Calculated properties

## SO2 in No. 41
HSE06 results
calculated band gap: 4.09 eV

## ordered Ga0.4Al0.6As in No. 44
HSEsol results
calculated band gap: 2.01 eV

## NiSi in No. 59, uniaxially strained by +3.6% along [010], zero transverse strain
PBE results
calculated band gap: 0.00 eV
observed: unstrained NiSi (Pnma): band gap = 0 eV (a metal, no gap)

## cubic SrTiO3 in No. 221
PW91 results
calculated band gap: 1.91 eV
observed: band gap = 3.3 eV (perovskite)